hexagonal AuGaO2 [P63/mmc]
functional: PET-OMAD-S (machine-learned potential)
absolute entropy at 298.15 K: 93.44 J/(mol K)

tetragonal LuIr2BeB [I4mm], element: Ir
functional: PBEsol, harmonic, at constant volume
vibrational heat capacity at 298 K from PBEsol harmonic phonon calculations: 104.0 J/(mol K)

cubic NeIr4P12 [Im-3], element: Ne
functional: PBEsol, harmonic
top-to-bottom frequency ratio of the lowest-lying gap in the PBEsol phonon spectrum (1 when there is no gap): 1.21
E_ZPE from PBEsol phonons: 56.7 meV atom⁻¹
PBEsol vibrational entropy S_vib at 298 K: 345 J/(mol K)
Ne-projected mean phonon frequency from PBEsol: 162 cm-1
average force constant of the Ne atoms from DFT-PBEsol: 32 N/m
1D u_rms (Ne, 0 K, PBEsol): 0.0723 Å

hexagonal TbNi2Sn [P63/mmc]
functional: a learned potential, quasi-harmonic to first order, at constant pressure, on a structure that the potential relaxed and DFT didn't
heat capacity at constant pressure at 300 K by a learned potential: 97.6 J/(mol K)

zinc-blende BeS [F-43m]
functional: PBEsol, quasi-harmonic to first order, at constant pressure, with the electrons' part, if any
isobaric heat capacity Cp at 300 K (PBEsol): 36.4 J/(mol K)
observed: heat capacity = 34 J/(mol K) (298 K)

CsCl-type cesium bromide (CsBr)
functional: DFT-PBEsol
αV/3 (300 K): 49.95 ppm/°C
macroscopic Grüneisen parameter at 300 K: 2.220
heat capacity at 300 K under constant pressure: 54.46 J/(mol K)
absolute entropy at 298.15 K: 114.20 J/(mol K)
observed: linear thermal expansion coefficient = 47.1 10⁻⁶/K (283 K), Grüneisen parameter = 1.93 (expansion), heat capacity = 51.76 J/(mol K) (cubic), standard entropy = 113.05 J/(mol K) (298 K)

cubic Au (gold) [Fm-3m], under an applied pressure of 6 GPa
functional: DFT-PBE
αV/3 (300 K): 13.83 ppm/°C
macroscopic Grüneisen parameter at 300 K: 3.056
heat capacity at 300 K under constant pressure: 25.63 J/(mol K)
absolute entropy at 298.15 K: 47.98 J/(mol K)
observed: Au (Fm-3m) at ambient pressure: heat capacity = 25.4 J/(mol K) (298.15 K, evaluated compilation), standard entropy = 11.4 cal/(mol K) (298 K, third-law calorimetry); Au (fcc, Fm-3m) at ambient pressure: linear thermal expansion coefficient = 14 10⁻⁶/K (298 K), Grüneisen parameter = 3.04

cubic Be5Pd [F-43m]
functional: PET-OMAD-S (machine-learned potential)
lowest ω_opt(Γ) (< 0 if imaginary): 272.1 cm-1
αV/3 (300 K): 11.92 ppm/°C
macroscopic Grüneisen parameter at 300 K: 1.585
heat capacity at 300 K under constant pressure: 106.26 J/(mol K)
absolute entropy at 298.15 K: 84.42 J/(mol K)

triclinic LuCuW2O8 [P-1]
functional: a learned potential, quasi-harmonic to first order, at constant pressure, on a structure that the potential relaxed and DFT didn't
heat capacity at constant pressure at 300 K by a learned potential: 224 J/(mol K)

fcc niobium dihydride (NbH2)
functional: r²SCAN, quasi-harmonic to first order, at constant pressure
Cp(300 K) from r2SCAN: 30.3 J/(mol K)

tetragonal ThAu2Ga2 [I4/mmm], element: Au
functional: PBEsol, harmonic, at constant volume
vibrational heat capacity at 298 K from PBEsol harmonic phonon calculations: 121.0 J/(mol K)

cubic Sr4Bi3 [I-43d]
functional: PBEsol, quasi-harmonic to first order, at constant pressure, with the electrons' part, if any
isobaric heat capacity Cp at 300 K (PBEsol): 179.9 J/(mol K)

orthorhombic CsNb2HO5 [Pna21]
functional: a learned potential, harmonic, on a structure that the potential relaxed and DFT didn't
MLIP ratio of the top to the bottom of the first phonon gap (1 if gapless): 1.04
zero-point vibrational energy (ZPVE) from a machine-learning interatomic potential: 75.9 meV atom⁻¹
vibrational contribution to the entropy at T = 298 K (ML potential): 202.5 J/(mol K)

cubic gallium(III) nitride (GaN)
functional: r²SCAN, harmonic
r2SCAN phonon entropy Sph(298 K): 32.0 J/(mol K)
r2SCAN minimum phonon frequency ω_min over cell-doubling modes (< 0 if imaginary): 140 cm-1
max. phonon frequency at q = 0 (r2SCAN, without NAC): 546 cm-1
r²SCAN mean phonon frequency: 422 cm-1
zero-point energy (ZPE) calculated with r2SCAN: 78.5 meV atom⁻¹
largest-magnitude imaginary frequency in the r2SCAN phonon spectrum (shown as negative, 0 if none): 0 cm-1
observed: highest zone-centre phonon = 552 cm⁻¹; GaN (P63mc): standard entropy = 36.4 J/(mol K) (at 298 K, by low-temperature heat-capacity calorimetry)

orthorhombic Cu2SiO3 [Cmc21]
functional: DFT-PBEsol
lowest ω_opt(Γ) (< 0 if imaginary): 64.81 cm-1
relative permittivity εr (electronic contribution, averaged over directions): 4.779
αV/3 (300 K): 8.428 ppm/°C
macroscopic Grüneisen parameter at 300 K: 0.521
heat capacity at 300 K under constant pressure: 110.46 J/(mol K)
absolute entropy at 298.15 K: 134.88 J/(mol K)

tetragonal Na2Ti2As2H [I4/mmm], element: H
functional: PBEsol, harmonic
top-to-bottom frequency ratio of the lowest-lying gap in the PBEsol phonon spectrum (1 when there is no gap): 1.58
E_ZPE from PBEsol phonons: 54.9 meV atom⁻¹
PBEsol vibrational entropy S_vib at 298 K: 186.9 J/(mol K)
H-projected mean phonon frequency from PBEsol: 977 cm-1
average force constant of the H atoms from DFT-PBEsol: 63 N/m
1D u_rms (H, 0 K, PBEsol): 0.1422 Å